Calculated properties

r2SCAN+rVV10 run on RaBa2Sb2 in Pnma finished: volume = 45 Å³/atom
DFT-r2SCAN run on KMn2As2 in I4/mmm, tetragonal finished: largest atomic moment = 3.78 μB, magnetisation = 0.00 T, size of the spin polarisation at Fermi level = 0.0 %, lead of parallel spins over the best other order = -242.2 meV per magnetic atom
DFT-r2SCAN run on Sr5(PO4)3F (strontium fluorapatite) in P6_3/m, hexagonal finished: volume = 14 Å³/atom; vs lab value: volume = 14.05 Å³/atom (diffraction)
DFT-r2SCAN run on LaCuSeS in P2_1/c, monoclinic finished: net magnetic moment = 0.0 μB/atom
DFT-PBEsol run on CuSe (copper(II) selenide) in F-43m, cubic finished: rise of pressure for each kelvin at fixed volume and 300 K by PBEsol = 1.13 MPa/K, absolute value of the change of pressure for each kelvin at fixed volume and 300 K by PBEsol = 1.13 MPa/K
DFT-r2SCAN run on Na6MgO4 in P63mc finished: calculated band gap = 2.9 eV
DFT-r2SCAN run on Heusler YbPd2Sn finished: density = 11.06 g/cm³, energy above competing phases = 14 meV/atom, cohesive energy = 4.17 eV/atom, states at Fermi level = 1.56 per eV per atom
r2SCAN+D4 run on LiPO3 in Pbcm finished: formation energy = -2.5 eV/atom; vs lab value: LiPO3 (monoclinic, P2/c): formation enthalpy = -2.601 eV/atom (298 K)
DFT-r2SCAN run on BaHf(BO3)2 in R-3c, rhombohedral finished: electronic permittivity = 3.19, lowest optical vibration at Γ = 49 cm⁻¹, highest vibration at Γ, with the longitudinal shift = 1405 cm⁻¹
DFT-HSE06 run on BaHg2F6 in I4/mmm finished: calculated band gap = 3.7 eV
DFT-r2SCAN run on Ti3Ge in Cmcm, orthorhombic finished: volume = 16 Å³/atom
WC run on wurtzite zinc oxide, (0001) biaxial strain, ε = +0.8% finished: mean electron effective mass = 0.15 m_e; vs lab value: unstrained ZnO (wurtzite, P63mc): electron mass = 0.27 m_e
DFT-PBE run on Li6CuSi2 in P3m1 finished: net magnetic moment = 0.0 μB/atom
r2SCAN+rVV10 run on LuVO3 in Pnma, orthorhombic finished: density = 8.43 g/cm³, cohesive energy = 6.95 eV/atom
r2SCAN+U run on CaMnO2 in R-3m, rhombohedral finished: formation energy = -2.6 eV/atom
DFT-PBEsol run on Os (osmium) in P6_3/mmc, hexagonal, at 1.5 gigapascals finished: volume = 14 Å³/atom; vs lab value: Os (P63/mmc) at ambient pressure: volume = 13.99 Å³/atom (diffraction)
DFT-HSE06 run on Sr2ZnP2 in Pmmn finished: calculated least direct gap = 1.09 eV
DFT-PBEsol run on SnSSe, freestanding sheet (remark: doubtful) finished: electron affinity = 5.4 eV
PBE0@PBE run on CuAu-ordered Ga2PAs finished: calculated band gap = 2.5 eV; vs lab value: GaP0.5As0.5 (alloy, F-43m): band gap = 2.05 eV
DFT-r2SCAN run on (CNCl)(CCl4) in P2_1/m, monoclinic finished: formation energy = 0.0 eV/atom
DFT-r2SCAN run on Ca3AlN3 in P6_3/m, hexagonal finished: volume = 16 Å³/atom
r2SCAN+rVV10 with independent particles and HSE06's gap run on Cs2LiAlSb2 in Ibam, gap: HSE06, wavelength: 589, thickness: 500 finished: electronic permittivity by independent particles = 7.45
r2SCAN+rVV10 run on hexagonal BaTiS3 in P63/mmc finished: density = 4.10 g/cm³, cohesive energy = 5.24 eV/atom, states at Fermi level = 0.063 per eV per atom
DFT-PBEsol run on hcp hafnium in P6_3/mmc, hexagonal, +2.25% shear, axes [1-100] and [11-20] (remark: without LO-TO splitting) finished: highest zone-center phonon frequency = 105 cm-1